| formula | space group | case | theory | remark | result | lab value |
|---|---|---|---|---|---|---|
| antifluorite Mg2Ge | No. 225 | - | r2SCAN meta-GGA | - | mean atomic volume 21.5 A^3/atom | - |
| SrPd3As | P4mm | - | r2SCAN meta-GGA | - | theoretical density 7.96 g/cm3; E_hull (compound itself excluded from the hull) -41 meV/atom; DOS(EF) 0.36 per eV per atom | - |
| tetragonal SrCuSeF | No. 129 | - | HSEsol | - | formation enthalpy -2.26 eV/atom | - |
| tetragonal ordered Hg0.25Zn0.75Te | No. 121 | temperature: 300, bands: hse06, carriers: electrons, doping: 19 | r²SCAN's bands fitted to HSE06's (with spin-orbit coupling) | - | bandgap of the input band structure (HSE06 with SOC) 1.35 eV | - |
| orthorhombic Sr2CuBS4 | No. 70 | - | DFT (PBE) | - | theoretical density 3.70 g/cm3; E_coh per atom 4.31 eV/atom | - |
| tetragonal Li2MgBr4 | No. 121 | - | r²SCAN, of the electrons alone, at long wavelengths | - | Δn 0.005; n 1.656 | - |
| AlB2-type TiB2 | P6/mmm | -2.4% uniaxial strain along [1-100] | PET-MAD-S 1.6 (machine-learned potential) | - | lowest zone-center optical phonon frequency (negative if imaginary) 489.9 cm-1 | - |
| Cs2BeMn2S4 | P42/nnm | - | r²SCAN+rVV10 | - | mean atomic volume 25.0 A^3/atom | - |
| PrPdIn | P-62m | - | r²SCAN+rVV10 | - | net transport spin polarization along the majority-spin direction 0.0 %; r.m.s. velocity on the Fermi surface 3.31 10⁵ m/s; ħω_p (minimum over directions) 2.99 eV; electron mean free path–resistivity product λρ_0 16.7 10⁻¹⁶ Ω m²; ρλ along the best axis 10.5 10⁻¹⁶ Ω m²; worst-axis ρλ product 23.8 10⁻¹⁶ Ω m² | - |
| tetragonal SrMn2Bi2 | No. 139 | - | r²SCAN+rVV10 | - | computed direct band gap 0.84 eV | - |
| kesterite Cu2CdGeS4 | - | - | r2SCAN meta-GGA | - | mean atomic volume 19.8 A^3/atom | Cu2CdGeS4 (Pmn21): volume 19.85 Å³/atom (diffraction) |
| rhombohedral MoO2F2 | No. 146 | - | r2SCAN meta-GGA | without LO-TO splitting | top zone-centre optical mode 944 cm-1 | - |
| hexagonal LaZn3P3 | No. 194 | - | r2SCAN meta-GGA | - | net spin moment 0.00 Bohr magnetons per atom | - |
| tetragonal Mn4Fe2GaGe | No. 115 | - | r2SCAN meta-GGA | - | largest atomic magnetic moment 3.68 Bohr magnetons; magnetization 0.27 T; magnitude of the spin polarisation of the Fermi-level density of states 3 %; energy of the lowest non-ferromagnetic order relative to the ferromagnetic state -65.3 meV per magnetic atom | - |
| orthorhombic Zr2N2ICl | No. 59 | - | r²SCAN+rVV10 | or more | electron effective mass in the heaviest direction 50 mₑ; highest hole effective mass in any crystal direction 50 mₑ | - |
| Hg4S3Te | I-42m | Fmm2 order | Stillinger-Weber (force field) | - | compression modulus 61 GPa | - |